Computed values

Fe2OF4 (Ima2) by r2SCAN+U -> ρ_calc 3.46 g cm⁻³, energy above the convex hull of competing phases 111 meV per atom
Heusler Cu2InMn, transition: Curie by PBE force theorem, Monte Carlo -> magnetic ordering temperature TC (force theorem) 540 K; vs expt.: Curie temperature 500 K (L21)
Ag2CuIn (I-4m2) by r2SCAN -> near-Fermi-level density of states (DOS, window half-width ≈ 0.2 eV) 0.273 states/eV per atom, GH 22.26 GPa, modulus of elasticity (Hill average) 62.26 GPa, elastic constant C11 112.0 GPa, elastic constant C12 94.59 GPa, elastic constant C13 98.51 GPa
Al2Ge2La (P-3m1) by PBEsol -> electrical resistivity at 300 K 21.8 μΩ·cm
BiTeI (P63mc), sheet, 1 layer by PBE+D3(BJ) -> cleavage energy Ecl 0.30 J m⁻²
BeS2Zn (P3m1), -1% uniaxial strain along [0001] by PBEsol -> hole conductivity effective mass (directional harmonic mean) 0.558 m_e, GH 44.21 GPa, modulus of elasticity (Hill average) 113.6 GPa, elastic constant C11 143.1 GPa, elastic constant C12 59.04 GPa
Cu2BeI4 (I-42m) by HSE06 -> computed band gap 3.78 eV
EuAlSiN3 (P21) by r2SCAN -> magnetic moment per atom 1.17 μB/atom
Al4Li (P-3m1) by r2SCAN -> ΔHf 0.00 eV per atom
Cd3CsS5Sc (R3m) by PBEsol, Reuss's bound at 300 K -> Reuss-averaged bulk modulus at room temperature (PBEsol) 52 GPa
Ca2BC2N2(CN) (R3m) by r2SCAN+rVV10 -> computed Eg (direct) 1.27 eV
CCl2NbTi (P3m1), wavelength: 633, thickness: 10 by PBEsol -> chroma in the L*a*b* color space 6, α_sol (flat surface) 55 %, visible light transmittance of a 10 nm thick film 52 %, hyperbolic bandwidth 1.13 eV
MgZnCl4 (I-4), start: r²SCAN by GW (G0W0 from r2SCAN) -> computed band gap 7.70 eV
VCl5 (vanadium pentachloride) (C2/m) by r2SCAN+D4 -> ρ_calc 2.59 g cm⁻³, energy above the convex hull of competing phases -13 meV per atom
CrF6MgRb2 (Pmc21) by r2SCAN+U -> magnetic moment per atom 0.00 μB/atom
NbTe2 (niobium ditelluride) (P-3m1) by r2SCAN+D4 -> magnetic moment per atom 0.00 μB/atom
3R-MoS2 (R3m), sheet, 2 layers by PET-MAD-S 1.6+D3(BJ) (machine-learned potential) -> cleavage energy Ecl 0.49 J m⁻²
Fe4BeB (P4/mcc), double counting: fixed, kelvin: 1200 by PBEsol+DMFT at 1200 K with a fixed double counting -> magnetic-ion character at the poorer band edge in DMFT, set to 0 if gapless or if a wide band determines the gap 0.0 %
orthorhombic strontium hafnate (Pnma) by r2SCAN -> electronic part of the relative permittivity at the r²SCAN level 4.08
MgNa3O5Sb (C2/m) by HSE06 -> computed band gap 4.51 eV
rhombohedral perovskite potassium niobate, -0.75% biaxial strain in the (0001) plane by PBEsol (remark: doubtful) -> hole conductivity effective mass (directional harmonic mean) 1.461 m_e
rocksalt strontium selenide (Fm-3m) by PBE0@PBE -> computed band gap 3.79 eV; vs expt.: band gap 3.81 eV (NaCl structure, 2 K, indirect, X-Gamma)
Os (osmium) (P63/mmc), +1.6% biaxial strain in the (0001) plane by PBEsol -> phonon contribution to the basal-plane electrical resistivity at room temperature 9.601 μΩ·cm, c-axis electron-phonon resistivity at room temperature 5.654 μΩ·cm, λe-ph 0.440, electronic MFP λe (T = 300 K) 7.911 nm; vs expt.: unstrained Os (P63/mmc): resistivity 9.52 μΩ cm (293 K, soft), resistivity 8.1 μΩ cm (polycrystal, 273 K, handbook value), electron–phonon coupling constant 0.39 (by McMillan's formula, from Tc and Debye temperature, mu* = 0.13)
rock-salt BaS (Fm-3m), +0.75% biaxial strain in the (111) plane by PBEsol -> computed smallest direct gap 2.105 eV; vs expt.: unstrained BaS (NaCl structure, Fm-3m): smallest direct gap 3.94 eV (2 K, at X)
F5Mn2 (Cmcm) by r2SCAN+U -> ΔHf -2.85 eV per atom
LiOs2B (P63/mmc) by r2SCAN -> ΔHf 0.20 eV per atom
Na2O11Ti5 (C2/m) by PBEsol -> magnetic moment per atom 0.00 μB/atom
Mn2ZnAl (P4/mmm), (110) surface, 5.8 Å film by PBE -> work function 4.30 eV
KO8TaV2 (R-3), no spin by r2SCAN -> ΔHf -2.70 eV per atom
CaTe4Y2 (Fd-3m) by HSE06 -> computed Eg (direct) 2.32 eV
rhombohedral bismuth (R-3m) by r2SCAN+rVV10 -> computed band gap 0.00 eV; vs expt.: smallest direct gap 0.01 eV (0 K, L-point gap of a semimetal, indirect band overlap)
MnF3 (manganese(III) fluoride) (P21/c), transition: Curie by r2SCAN+U fit to orders, Monte Carlo -> TC from Jij fitted to energies of spin configurations 180 K